ordered Al0.5In0.5O [I4mm], +2% [110] uniaxial strain
functional: GGA-PBEsol
lowest zone-centre optic mode frequency (negative when imaginary): 194.7 cm⁻¹
orientationally averaged electronic relative permittivity εr,∞: 4.858
directionally averaged long-wavelength refractive index: 2.204

AgCuAl2 [I4/mmm]
functional: r²SCAN
bulk resistivity × MFP, basal plane: 8.238 10⁻¹⁶ Ω m²
ρλ along the c-axis: 9.050 10⁻¹⁶ Ω m²

Sr2Cu3Ge [R-3m], constrained to the Sr2Pd3Ge lattice
functional: r²SCAN
lowest zone-centre optic mode frequency (negative when imaginary): -33.31 cm⁻¹

zinc-blende Ge0.5Si0.5, zinc dopant on a silicon site, Δμ at the growth limit of lowest defect ΔHf
functional: r2SCAN with HSE06 band edges
remark: further charges may be stable
defect formation energy at mid-gap: 1.18 eV

MnCO3 [P2/c]
functional: r2SCAN+U
site-averaged Mn spin moment (incl. induced contributions): 5 Bohr magnetons

KHg2InSe4 [I222], sheared by +3% between the [100] and [010] axes
functional: r²SCAN
remark: without LO-TO splitting
highest-frequency Γ mode without LO–TO splitting: 243 cm⁻¹

LaScSi [P4/nmm]
functional: r²SCAN
shear modulus of elasticity: 39.9 GPa
modulus of elasticity: 99.3 GPa
Poisson's coefficient ν: 0.24
volumetric mass density: 4.59 g cm⁻³
bulk modulus −V(∂P/∂V): 64.7 GPa
elastic anisotropy index Aᵁ: 0.07

rhombohedral AgSbTe2
functional: r2SCAN+rVV10
mean atomic volume: 27.8 Å³ per atom
measured: AgSbTe2 (P4/mmm): volume = 27.91 Å³/atom (293 K, diffraction)